{"formula": "delafossite silver ferrite", "sg": "R-3m", "xc": "GW (G0W0@r²SCAN)", "computed minimum vertical gap between the valence and conduction bands [eV]": 2.10, "computed energy gap including spin-orbit interaction [eV]": 2.04, "renormalisation factor Z at the valence-band maximum": 0.67, "QP weight at the CBM": 0.65, "lab value": "optical gap = 1.82 eV (3-layer polytype, powder, diffuse reflectance)"}
{"formula": "BeB2O4", "sg": "R-3", "xc": "B3LYP", "computed minimum vertical gap between the valence and conduction bands [eV]": 9.89, "ρ [g/cm^3]": 3.14, "energy relative to competing phases [meV atom⁻¹]": 29}
{"formula": "Cs2In2(Te4O10)(TeO3)2", "sg": "P-1", "case": "based on the r2SCAN crystal structure", "xc": "PBE0", "computed minimum vertical gap between the valence and conduction bands [eV]": 5.16}
{"formula": "Cs2RbInP2", "sg": "Ibam", "xc": "hybrid DFT (HSE06)", "computed minimum vertical gap between the valence and conduction bands [eV]": 1.58, "computed energy gap including spin-orbit interaction [eV]": 1.56}
{"formula": "KTlBiF6", "sg": "Pmmm", "xc": "HSEsol", "computed minimum vertical gap between the valence and conduction bands [eV]": 3.45, "computed energy gap including spin-orbit interaction [eV]": 2.93, "ρ [g/cm^3]": 6.54, "energy relative to competing phases [meV atom⁻¹]": 38}
{"formula": "ordered Na1.5Li0.5ThS3", "sg": "C2/m", "xc": "hybrid DFT (HSE06)", "computed minimum vertical gap between the valence and conduction bands [eV]": 3.78, "ρ [g/cm^3]": 4.26, "energy relative to competing phases [meV atom⁻¹]": 16}
{"formula": "NiSi4P4", "sg": "P1", "xc": "hybrid DFT (HSE06)", "computed minimum vertical gap between the valence and conduction bands [eV]": 0.88, "computed energy gap including spin-orbit interaction [eV]": 0.13, "computed spin-orbit-corrected direct band-gap energy [eV]": 0.86}
{"formula": "Ga3GeSbSiSe3", "sg": "P21", "xc": "r²SCANh", "computed minimum vertical gap between the valence and conduction bands [eV]": 1.91, "computed energy gap including spin-orbit interaction [eV]": 1.77, "ρ [g/cm^3]": 4.91, "energy relative to competing phases [meV atom⁻¹]": 75}
{"formula": "TlAg2SrCl8", "sg": "P2/m", "xc": "hybrid DFT (HSE06)", "computed minimum vertical gap between the valence and conduction bands [eV]": 0.70, "computed energy gap including spin-orbit interaction [eV]": 0.66}
{"formula": "CuInXeBr4", "sg": "R3c", "xc": "r²SCAN+rVV10", "computed minimum vertical gap between the valence and conduction bands [eV]": 1.69}
{"formula": "TlCr2RhO8", "sg": "P-3m1", "xc": "hybrid DFT (HSE06)", "computed minimum vertical gap between the valence and conduction bands [eV]": 2.63, "computed energy gap including spin-orbit interaction [eV]": 2.40, "computed spin-orbit-corrected direct band-gap energy [eV]": 2.61}
{"formula": "K2BaSn2S4", "sg": "C2/m", "xc": "r²SCAN+rVV10", "computed minimum vertical gap between the valence and conduction bands [eV]": 1.10, "computed energy gap including spin-orbit interaction [eV]": 1.00}
{"formula": "ZnBiAs", "sg": "P41212", "xc": "hybrid DFT (HSE06)", "computed minimum vertical gap between the valence and conduction bands [eV]": 0.72}
{"formula": "LaMnSbO6", "sg": "P312", "xc": "hybrid DFT (HSE06)", "computed minimum vertical gap between the valence and conduction bands [eV]": 4.41}
{"formula": "Gd3Bi5O12", "sg": "I-43m", "xc": "hybrid DFT (HSE06)", "computed minimum vertical gap between the valence and conduction bands [eV]": 3.86, "computed energy gap including spin-orbit interaction [eV]": 3.76}
{"formula": "LiBiGe2O6", "sg": "C2/c", "xc": "DFT (r2SCAN)", "computed minimum vertical gap between the valence and conduction bands [eV]": 3.48, "computed energy gap including spin-orbit interaction [eV]": 2.97}
{"formula": "K2MgSnTe4", "sg": "I-42m", "xc": "hybrid DFT (HSE06)", "computed minimum vertical gap between the valence and conduction bands [eV]": 1.78, "computed energy gap including spin-orbit interaction [eV]": 1.47, "computed spin-orbit-corrected direct band-gap energy [eV]": 1.77}
{"formula": "K3OCl", "sg": "Pnma", "xc": "hybrid DFT (HSE06)", "computed minimum vertical gap between the valence and conduction bands [eV]": 2.42, "computed energy gap including spin-orbit interaction [eV]": 2.41}
{"formula": "zircon-type LuVO4", "sg": "I41/amd", "xc": "GW (G0W0@r²SCAN)", "computed minimum vertical gap between the valence and conduction bands [eV]": 5.14, "renormalisation factor Z at the valence-band maximum": 0.75, "QP weight at the CBM": 0.76, "computed energy gap including spin-orbit interaction [eV]": 5.12, "computed spin-orbit-corrected direct band-gap energy [eV]": 5.14, "lab value": "optical gap = 3.76 eV (at an unstated temperature, by optical absorption, on a single crystal), band gap = 3.8 eV (single crystal)"}
{"formula": "Rb2HoYO4", "sg": "P-3m1", "xc": "hybrid DFT (HSE06)", "remark": "4f levels left out", "computed minimum vertical gap between the valence and conduction bands [eV]": 5.36}
{"formula": "Ba2CaCrO6", "sg": "P21/m", "xc": "r²SCAN+U", "computed minimum vertical gap between the valence and conduction bands [eV]": 0.52}
{"formula": "CrVO3", "sg": "P1", "xc": "hybrid DFT (HSE06)", "computed minimum vertical gap between the valence and conduction bands [eV]": 2.15}
{"formula": "NaMnAs2O7", "sg": "C2", "xc": "hybrid DFT (HSE06)", "computed minimum vertical gap between the valence and conduction bands [eV]": 2.93}
{"formula": "ZnSe3O9", "sg": "Cc", "xc": "hybrid DFT (HSE06)", "computed minimum vertical gap between the valence and conduction bands [eV]": 4.97, "computed energy gap including spin-orbit interaction [eV]": 4.84}